Q: What does hybrid DFT (HSE06) give for Cs2TiW3O12 in R-3m?
A: The volume is 14.9 Å³/atom.

Q: What does r²SCAN+rVV10 give for double perovskite Cs2AgAsBr6?
A: The volume is 32.0 Å³/atom.

Task: estimate the PET-OMat-S+D3(BJ) (machine-learned potential) result for hexagonal lanthanum oxysulphide in P-3m1 (under 2 GPa).
Answer: volume 19.1 Å³/atom
In the lab, La2O2S (P-3m1) at ambient pressure shows a volume of 19.70 Å³/atom (diffraction).

Task: estimate the PBE0 result for B1 rubidium fluoride.
Answer: volume 23.0 Å³/atom
In experiments on it, the volume is 22.43 Å³/atom (diffraction).